r2SCAN with the coupling to phonons predicts that C15 LaPt2 has a Sommerfeld coefficient γ in r2SCAN of 2.57 mJ/(mol K²). In experiments on it, the Sommerfeld coefficient is 1.17 mJ/(mol K²) (low-temperature heat capacity).
r2SCAN with the coupling to phonons gives tetragonal YC2 a Sommerfeld coefficient γ in r2SCAN of 2.74 mJ/(mol K²). In the lab, it shows a Sommerfeld coefficient of 2.79 mJ/(mol K²) (by heat capacity).